Calculated properties

| Compound | Symmetry | System | Functional | Remark | Result | experimental value |
|---|---|---|---|---|---|---|
| SrHg2 | P6/mmm, No. 191 | - | r2SCAN | - | bulk modulus 37 GPa | - |
| RbCdVSe4 | I-4, No. 82 | - | r2SCAN+rVV10 | - | net magnetic moment 0.00 μB/atom | - |
| TlSe-type In0.5Ga0.5Te | - | - | r2SCAN+rVV10 | the crystal is unstable | energy to give off solid Te 0.52 eV per Te atom | - |
| hcp cadmium metal | - | - | PBEsol | doubtful: the k-mesh, or the interpolation on it, may be too coarse | density of states within about 0.2 eV of the Fermi level 0.282 states/eV per atom; mean Fermi velocity 11.83 10⁵ m/s; shear modulus (Hill average) 9.95 GPa; Young's modulus (Hill average) 28.27 GPa; elastic constant C11 82.93 GPa; elastic constant C12 54.36 GPa | shear modulus 24.52 GPa (hcp (A3)), Young's modulus 49.9 GPa (isotropic), C11 114.5 GPa (hcp, single crystal, 300 K, adiabatic), C12 39.8 GPa (hexagonal, single crystal, 293 K, isothermal) |
| MgZnSe2 | P3m1 | - | LDA | - | elastic constant C13 40.32 GPa; elastic constant C33 104.0 GPa; elastic constant C44 16.00 GPa; Poisson's ratio (Hill average) 0.348; longitudinal speed of sound in a polycrystal 4.453 km/s; transverse speed of sound in a polycrystal 2.151 km/s | - |
| Ca2AlCl7 | C2, No. 5 | - | HSE06 | - | calculated band gap 6.21 eV | - |
| Ba3PbSe4 | Pm-3m | - | LDA | - | mean electronic relative permittivity 8.078; long-wavelength refractive index (mean over directions) 2.842; birefringence (extraordinary less ordinary index) 0.000 | - |
| SnS containing 10^20.2 Na atoms/cm³, grown at 500 °C and anion richness 0.9 (0 = anion-poor, 1 = anion-rich) | - | - | VASP (PBEsol with hybrid band edges) | - | log10 of the holes per cm³ 20.20; acceptor level 0.00140 eV; log10 of the compensating charge per cm³ 16.11; log10 of the solubility per cm³ 20.20; supersaturation 0.000227 eV | - |
| cubic cerium(IV) oxide | - | under an applied pressure of 6 GPa | PBEsol | - | lowest optical phonon at the zone centre (negative if imaginary) 303.5 cm⁻¹; mean electronic relative permittivity 7.711; long-wavelength refractive index (mean over directions) 2.777; birefringence (extraordinary less ordinary index) 0.000 | CeO2 (Fm-3m) at ambient pressure: electronic permittivity 5.31 (single crystal, transmissivity and reflectivity); CeO2 (fluorite, Fm-3m) at ambient pressure: refractive index 2.2 (infrared) |
| TiMoC | I-4m2, No. 119 | - | PBE | - | density of states within about 0.2 eV of the Fermi level 0.609 states/eV per atom | - |
| half-Heusler MnIrSb | - | - | r2SCAN | - | largest atomic moment 3.85 μB; magnetisation 0.00 T; size of the spin polarisation at Fermi level 0.0 %; lead of parallel spins over the best other order -1 meV per magnetic atom | saturation moment per atom 1.27 μB (C1_b half-Heusler) |
| beta-elemental tin | I41/amd, No. 141 | under an applied pressure of 1 GPa | PBEsol | - | lowest optical phonon at the zone centre (negative if imaginary) 45.52 cm⁻¹ | - |
| Pb2MgS3 | P-3m1, No. 164 | - | LDA | - | lowest optical phonon at the zone centre (negative if imaginary) 51.56 cm⁻¹ | - |
| zirconium tungstate | P-3m1, No. 164 | - | r2SCAN | - | net magnetic moment 0.00 μB/atom | - |
| NaMnCrBr6 | P312, No. 149 | - | r2SCAN+U+rVV10 | - | mean electron effective mass 1.42 m_e | - |
| ScHfZrCl7 | C2, No. 5 | - | r2SCAN+rVV10 | - | density 3.86 g/cm³; energy above competing phases 22 meV/atom; cohesive energy 4.77 eV/atom | - |